Computed values

1. orthorhombic GeS: HSE06 theoretical smallest direct gap 1.70 eV [experiment: smallest direct gap 1.6 eV (single crystal, room-temperature absorption)]